Computed values

- ferroelectric lithium niobate, pressure: 8 GPa: LAK volume per atom 10.3 A^3/atom; vs experiment: LiNbO3 (R3c) at ambient pressure: volume 10.62 Å³/atom (diffraction)
- CuFeInO4 (space group #8): r2SCAN+U volume per atom 11.7 A^3/atom
- TaSnS4 (space group #10), freestanding sheet, 1-layer: optB88-vdW cleaving energy 0.44 J/m^2
- MgSnN2 (magnesium tin nitride) (space group #122): PBEsol directionally averaged hole effective mass (harmonic mean) 0.333 m0
- MgTi2Ir2Sn2 (space group #122): an independent-particle absorption spectrum (r2SCAN, shifted to HSE06's gap) high-frequency dielectric constant ε∞ in the independent-particle approximation 17.32, static birefringence Δn (IPA) 0.079, index of refraction n(λ → ∞) at the independent-particle level 4.16, polarization anisotropy of the absorption onset 0.00 eV, calculated offset of the absorption edge above Eg 0.15 eV
- CuAl5 (space group #123): PBEsol frequency of the lowest Γ-point optical mode (negative values denote imaginary frequencies) 74.20 cm-1
- PdHg, (110) film, about 11 Å thick, with In for the outermost Hg: PBE (remark: doubtful) DOS within ~0.2 eV of EF 0.363 states/eV per atom
- Be (beryllium) (space group #194): LAK volume per atom 7.9 A^3/atom; vs experiment: volume 8.11 Å³/atom (diffraction)
- RhCuH2 (space group #166): PBEsol electrical resistivity due to phonon scattering at 300 K along the least resistive direction 12.79 uOhm cm, maximum-to-minimum directional resistivity ratio 1.01, phonon-limited electrical resistivity at 77 K from the Ziman formula 1.69 uOhm cm, temperature coefficient of the phonon-limited resistivity at 300 K 0.49 % per K, Drude relaxation time at 300 K 11.5 fs, Drude plasma frequency ωp from PBEsol 5.77 eV
- SmNi2Ge2 (space group #139): PBE (remark: 4f moments left out) magnetic moment 0.00 μB/atom
- TiNiSi4(11-20) slab (space group #166), 5.5 Å thick: PBEsol mean distance to the closest neighbouring atom 2.322 angstrom, extent of the slab's atomic coordinates along the surface normal 3.767 angstrom, minimum nearest-neighbour distance 2.253 angstrom
- Cs5GdS4 (space group #23): PBE mass density 3.44 g/cm3, decomposition energy (negative if stable) 23 meV per atom, cohesive energy 3.28 eV per atom
- PbTi2SnO6 (space group #123), pressure: 4.5 GPa: B3LYP calculated bandgap energy 2.61 eV
- YCu2Be3 (space group #191): r²SCAN calculated bandgap energy 0.00 eV
- ZrSnS4 (space group #10): r2SCAN+rVV10 frequency of the lowest Γ-point optical mode (negative values denote imaginary frequencies) 44.96 cm-1
- Ag3(SeO4)Cl (space group #215): r²SCAN magnetic moment 0.00 μB/atom
- V (space group Im-3m): PET-OMat-S (machine-learned potential) volume per atom 13.4 A^3/atom; vs experiment: volume 13.88 Å³/atom (diffraction)
- Bi2ThO4F2 (space group #12): HSE06 calculated min. direct gap 4.36 eV
- Zn4Te3Se (space group #215): PBE0 calculated direct band gap 2.717 eV
- Bi2TeS2 (space group R3m): r2SCAN+D4 formation energy per atom -0.38 eV per atom
- InSn2SbO8 (space group #12), gap: HSE06, wavelength: 589, thickness: 500: r2SCAN with independent particles and HSE06's gap, where absorption reaches 1 per μm (remark: 0.69 eV above the gap) photon energy at which the absorption coefficient reaches 1 μm⁻¹ 3.49 eV
- As2S3 (space group P63cm): HSE06 calculated min. direct gap 2.32 eV; vs experiment: As2S3 (phase not stated): smallest direct gap 2.9 eV (single crystal, 10 K, strong direct-transition edge, optical absorption)
- K2NbO3(OH) (space group Pc): r²SCAN volume per atom 13.9 A^3/atom
- hexagonal close-packed rhenium, +1.5% (10-10) biaxial strain: PBEsol (remark: without LO-TO splitting) highest phonon wavenumber at q = 0 (without LO–TO splitting) 120 cm-1
- cubic lutetium dihydride, neutral lutetium vacancy (V_Lu), 24-atom supercell, H-rich conditions: PET-MAD-S 1.6 (machine-learned potential) energy of formation -0.17 eV
- K2Ti2O5 (potassium dititanate) (space group #12): HSE06 calculated bandgap energy 5.04 eV
- Al3GaP4 (space group #215): HSE06 (remark: doubtful: it includes the strain energy of another functional's geometry) mixing enthalpy with respect to F-43m AlP and F-43m GaP 1.783 meV per atom
- Al2BAs3 (space group I-4m2), -1.5% biaxial strain in the (110) plane, other dimensions held: PBEsol total energy per atom referenced to zero strain 5.999 meV per atom, average of the two in-plane principal stresses (tension taken as positive) -3.246 GPa
- NbTe4I (space group C2/m): r2SCAN+D4 electron density-of-states effective mass 1.79 m0, minimum energy separation to the next conduction band for states near the CBM 0.79 eV, effective electron mass mn* in the direction of lowest mass 0.38 m0, electron effective mass in the heaviest direction 2.97 m0, energy separation to the next conduction band at the CBM 1.21 eV, density of states effective mass of holes mdh 1.14 m0
- zinc-blende ZnS (space group F-43m), +2.4% biaxial strain in the (001) plane, other dimensions held: LDA (remark: without LO-TO splitting) highest phonon wavenumber at q = 0 (without LO–TO splitting) 272 cm-1; vs experiment: unstrained ZnS (F-43m): highest zone-centre phonon 276.9 cm⁻¹ (inelastic neutron scattering at room temperature)
- Rb2SeCl6 (space group #225): time-dependent LDA energy loss at the strongest EEL peak by time-dependent density functional theory 22.8 eV
- LiTiPd2 (space group #225): r²SCAN formation energy per atom -0.52 eV per atom